Simulation summary

## lutetium indium nitride (Lu3InN2) [No. 194]
PET-OMat-S (machine-learned potential) results
remark: without LO-TO splitting
highest optical phonon frequency at Γ: 477 cm^-1

## strontium vanadium oxide (Sr2V3O8) [No. 12]
HSE results
largest unsigned sphere-projected magnetic moment among vanadium sites: 0.80 Bohr magnetons

## rhombohedral BaTiO3(11-20)/half-Heusler HoNiSb(110) stack
r2SCAN+rVV10 results
ideal work of separation: 1.71 J/m2
smallest cross-interface atomic separation: 2.01 Å
interfacial dipole: 0.07 eV

## ScTaO4 [Pnc2]
r²SCAN results
volume: 12 Å³ per atom

## Sc5SbSe4 [No. 71]
r²SCAN results
volume-normalized absorption cross section of a small nanosphere in water (400–700 nm): 20 μm²/μm³
volume-normalized absorption cross section of a small nanosphere in water (700–1350 nm): 20 μm²/μm³

## Zr4GeSb7 [No. 6]
r²SCAN results
electronic density of states at the Fermi level N(EF): 0.26 per eV per atom

## Cu6Si2N [No. 225]
HSE results
remark: doubtful: it includes the strain energy of another functional's geometry
formation energy from the elements: 0.4 eV/atom

## silver mercury tin telluride (Ag2HgSnTe4) [No. 121], (110) facet, top layer Ag2Te2, then HgSnTe2 and, on the other side, top layer HgSnTe2, then Ag2Te2
r2SCAN+rVV10 results
avg. surface energy γs: 0.44 J/m2
average isotropic surface stress (positive = tensile): 0.6 N/m

## Y0.6Be0.4O1.3/GaN stack
r²SCAN results
remark: a learned potential made the glass
dielectric layer mass density: 4.478 g/cm3
ion-clamped dielectric constant of the insulator: 3.531

## Sr2B5O9(OH)·H2O [No. 1], Li replacing Sr, on the 1a site, fractional coordinates 0.0, 0.81, 0.48
r2SCAN with HSE06 band edges results
remark: further charges may be stable
(0/1−) CTL above the VBM: 2.25 eV
(0/1−) CTL below the CBM: 4.70 eV

## scandium ruthenium germanide (ScRu3Ge) [No. 11]
r²SCAN results
crystal density: 9.18 g/cm3
energy above the convex hull of competing phases: 123 meV atom⁻¹
E_coh: 5.75 eV/atom
total DOS at the Fermi energy: 0.82 per eV per atom

## cadmium tin sulfide (CdSnS2) [No. 166]
PET-OMat-S (machine-learned potential) results
remark: without LO-TO splitting
highest optical phonon frequency at Γ: 229 cm^-1

## intermetallic Au3Zn2Al2 [No. 12]
r²SCAN results
G: 27.4 GPa
modulus of elasticity: 76.1 GPa
Poisson ratio (ν): 0.39
crystal density: 10.9 g/cm3
bulk modulus under hydrostatic loading: 115 GPa
universal elastic anisotropy index: 4.3

## Li6NBr3 [No. 73], Mg replacing Li, 16f (0.18, 0.14, 0.69), growth conditions giving the lowest defect formation energy
r2SCAN with HSE06 band edges results
formation energy (EF = Eg/2): 0.83 eV

## manganese chromium oxide (Mn2CrO6) [No. 162]
r2SCAN+U results
volume-normalized absorption cross section of a small nanosphere in water (400–700 nm): 4.7 μm²/μm³
volume-normalized absorption cross section of a small nanosphere in water (700–1350 nm): 6.0 μm²/μm³

## Al3Ga5N7P [No. 156]
MACE-MPA-0 (machine-learned potential) results
stiffness matrix element C44: 63.14 GPa
Hill-averaged Poisson ratio: 0.264
Vickers hardness predicted by an empirical model: 11.63 GPa
longitudinal wave velocity of the polycrystalline aggregate: 7.133 km s⁻¹
polycrystalline transverse sound velocity: 4.043 km s⁻¹
θD from the mean sound velocity: 579.9 K

## zirconium nickel arsenide (ZrNiAs2) [No. 129]
r²SCAN results
PDOS(EF) of zirconium 4d orbitals per eV per atom of Zr: 0.33
PDOS(EF) of nickel 3d orbitals per eV per atom of Ni: 0.41
PDOS(EF) of arsenic 4s orbitals per eV per atom of As: 0.028
PDOS(EF) of arsenic 4p orbitals per eV per atom of As: 0.20

## tau-Ni21Zr2B6
r²SCAN results
crystal density: 8.50 g/cm3
energy above the convex hull of competing phases: -14 meV atom⁻¹
E_coh: 5.41 eV/atom
total DOS at the Fermi energy: 0.66 per eV per atom

## ZrCu2TeS2 [No. 12], hole transport
r2SCAN + SOC results
remark: The undoped crystal's own electrons and holes change the coefficient by 10 μV/K or more up to 10¹⁹ per cm³ at 600 K and up to 10¹⁹ at 900 K, and the second set's often at heavier doping and lower temperature too. Those values hang on the gap, and on giving electrons and holes the same relaxation time. r2SCAN usually makes a gap too narrow. HSE06 gives these bands a gap of 0.65 eV
thermopower S with 1e+18 carriers/cm³ at 900 K: 121 μV K⁻¹
thermopower S with 1e+19 carriers/cm³ at 900 K: 157 μV K⁻¹
thermopower S with 1e+20 carriers/cm³ at 900 K: 142 μV K⁻¹

## C6H18CaN2O7 [No. 15]
r2SCAN + SOC results
hole-band spin splitting: 0.00 meV
valence-band spin-splitting strength αv: 0.00 eV Å
spin splitting of the conduction band: 0.00 meV
conduction-band spin-splitting constant α: 0.00 eV Å

## magnesium lead mercury sulfide (MgPbHg2S4) [No. 121]
TASK results
hole effective mass mh* harmonically averaged over directions: 0.867 m_e

## NiAs-type PtSn [P63/mmc]
the RPA on formation and cohesion (on r2SCAN's orbitals) results
remark: from white Sn
RPA formation energy: -0.656 eV/atom
measured: formation enthalpy = -117.2 kJ/mol (298 K, direct calorimetry)

## LiBiIn4S8 [R3m]
r²SCAN results
electron effective mass: 0.17 m_e

## WSi [P-6m2]
r²SCAN results
crystal density: 11.86 g/cm3
energy above the convex hull of competing phases: 196 meV atom⁻¹
E_coh: 6.36 eV/atom
total DOS at the Fermi energy: 0.30 per eV per atom

## RaMg2TeS2 [Immm]
HISS results
calculated E_gap: 2.5 eV

## inverse Heusler GaMnFe2
r²SCAN results
⟨V_Bader⟩(Fe): 12.4 Å³
⟨V_Bader⟩(Mn): 11.6 Å³
⟨V_Bader⟩(Ga): 13.7 Å³

## AlLaGeO5 [No. 15], neutral Al-site vacancy, supercell size: 48 atoms, reference: pure elements
MACE-MPA-0+D3(BJ) (machine-learned potential) results
formation energy E_f: 10.9 eV

## intermetallic Ta4CuIrAl4 [No. 38]
DFT-LDA results
remark: doubtful: it includes the strain energy of another functional's geometry
formation energy from the elements: -0.3 eV/atom

## cobalt [No. 225], ε_[001] = -3%, uniaxial
PBEsol+SOC results
near-Fermi-level density of states (DOS, window half-width ≈ 0.2 eV): 1.164 states/eV per atom
maximum site-projected spin moment: 1.620 Bohr magnetons
magnitude of the largest atomic orbital magnetic moment: 0.066 Bohr magnetons
measured: Co (cubic close-packed (fcc), nanocrystalline, Fm-3m): ordered moment = 1.8 μB (film, 21.6 nm, for Co, 300 K, SQUID magnetometry)

## nickel carbide [No. 182]
r²SCAN results
bare plasma frequency ωpl: 4.32 eV
rms electron group velocity at EF: 3.41 ×10⁵ m/s
resistivity–mean free path product (ρλ): 9.35 ×10⁻¹⁶ Ω m²
smallest principal plasma frequency: 3.96 eV
maximum Drude plasma frequency: 4.95 eV
resistivity–mean free path product along the best axis: 7.12 ×10⁻¹⁶ Ω m²

## intermetallic Mo3Cr (203) [No. 129]
r²SCAN results
γ_surf: 3.1 J/m2

## intermetallic LaScNi2Sn2 [No. 164], 2 GPa
GGA-PBEsol results
frequency of the lowest Γ-point optical mode (negative values denote imaginary frequencies): 94.54 cm^-1